We ran r2SCAN meta-GGA on BiRh2Sn [Pmc21] and found that its volume is 19.6 Å3/atom.
We ran r2SCAN meta-GGA on AlNOZn [Pna21] and found that its volume is 11.1 Å3/atom.
We ran r2SCAN meta-GGA on O6ScY3 [Ia-3] and found that its volume is 14.2 Å3/atom.
We ran r²SCAN-L on Rh2TaZn [Pmmm] and found that its volume is 14.9 Å3/atom.
We ran r2SCAN meta-GGA on La6OPd2 [P21/c] and found that its volume is 28.7 Å3/atom.
We ran r²SCAN+D3(BJ) on TlGaSSe [P63mc] and found that its volume is 25.7 Å3/atom.
We ran PBEsol+D3(BJ) on AlIn2MgSr [I-4m2] and found that its volume is 24.5 Å3/atom.
When InWO4 [Cmmm] is calculated with MACE-MPA-0 (machine-learned potential) (remark: doubtful: it relaxed to a cell whose proportions differ from the given one's by over 8%), the volume is 12.7 Å3/atom.
When CdHg3S4 [R3m] (+2.4% uniaxial strain along [11-20]) is calculated with DFT (PBEsol), the volume is 25.5 Å3/atom.
We ran AM05 on Sr4Zn [I4/mmm] and found that its volume is 38.9 Å3/atom.
We ran DFT (PBEsol) on CdHgTe2 [P4/nmm] (2 + 2 superlattice) and found that its volume is 27.2 Å3/atom.
When Ag3CuLa2 [Pmm2] is calculated with r2SCAN meta-GGA, the volume is 23.9 Å3/atom.
We ran r2SCAN meta-GGA on Cu2TeY2 [P-6m2] and found that its volume is 23.2 Å3/atom.
We ran MACE-MPA-0 (machine-learned potential) on Ba2O6SmZr [C2/m] and found that its volume is 16.8 Å3/atom.
When Ca2O5Pd2 [Pmc21] is calculated with r2SCAN meta-GGA, the volume is 12.4 Å3/atom.
We ran r2SCAN meta-GGA on Ca2Cu6Sr [P6/mmm] and found that its volume is 20.2 Å3/atom.
When FeN4Sr3Y [P-1] is calculated with r2SCAN meta-GGA, the volume is 17.1 Å3/atom.
When HgMg2O5Zn2 [R3m] is calculated with HSE06 hybrid DFT, the volume is 12.8 Å3/atom.
We ran r2SCAN meta-GGA on NiSn2Sr [Pnma] and found that its volume is 24.9 Å3/atom.
We ran HSE06 hybrid DFT on Mn2Ir3Ge [P63/mmc] (remark: not the ground state) and found that its volume is 15.6 Å3/atom.
When ScNbO4 [F-43m] is calculated with r2SCAN meta-GGA, the volume is 28.4 Å3/atom.
We ran PET-OMAD-S+D3(BJ) (machine-learned potential) on Al2Ru [I4/mmm] (+2% uniaxial strain parallel to [110]) and found that its volume is 13.4 Å3/atom.
We ran SevenNet-l3i5 (machine-learned potential) on B2V3 [P4/mbm] (+1.6% (001) biaxial strain) and found that its volume is 10.1 Å3/atom. Measurements on unstrained B2V3 (P4/mbm) find a volume of 10.02 Å³/atom (diffraction).
We ran r²SCAN+rVV10 on SmHgW2O8 [P-1] and found that its volume is 17.5 Å3/atom.